- VFeMoO7 (P-1, Z = 2, 153 K, diffraction): volume of the conventional unit cell (measured) 285.9 Å³, or 14.30 Å³ per atom
- Cs2TiCl6 (Fm-3m, 36 atoms per cell): volume of the conventional unit cell (measured) 1074 Å³, or 29.83 Å³ per atom
- CeInAg2 (Fm-3m, 16 atoms per cell, diffraction): volume of the conventional unit cell (measured) 359.1 Å³, or 22.45 Å³ per atom
- LiYMo3O8 (hexagonal layered Mo3O8 type, P3m1, 13 atoms per cell, powder XRD): volume of the conventional unit cell (measured) 149.1 Å³, or 11.47 Å³ per atom
- ZrSe2 (CdI2 type, P-3m1, Z = 1): volume of the conventional unit cell (measured) 76.88 Å³, or 25.63 Å³ per atom
- RbTiI3 (P63cm, 30 atoms per cell, diffraction): volume of the conventional unit cell (measured) 1158 Å³, or 38.58 Å³ per atom
- SnO2 (rutile type, P42/mnm, Z = 2): volume of the conventional unit cell (measured) 70.4 Å³, or 11.73 Å³ per atom
- H3C3NO (P212121, Z = 8, 298 K, diffraction): volume of the conventional unit cell (measured) 644.4 Å³, or 10.07 Å³ per atom
- ErHCl (R-3m, hexagonal axes, 18 atoms per cell, diffraction): volume of the conventional unit cell (measured) 323.2 Å³, or 17.95 Å³ per atom
- Rb3Ti3P5O20 (orthorhombic, Pca21, 124 atoms per cell, single crystal, 296.15 K, single-crystal XRD): volume of the conventional unit cell (measured) 1706 Å³, or 13.76 Å³ per atom
- PrTl(MoO4)2 (P4/nnc, Z = 2, single crystal, X-ray diffraction): volume of the conventional unit cell (measured) 381.2 Å³, or 15.88 Å³ per atom
- La2O3 (C-type (cubic Mn2O3 type), Ia-3, Z = 16): volume of the conventional unit cell (measured) 1482 Å³, or 18.52 Å³ per atom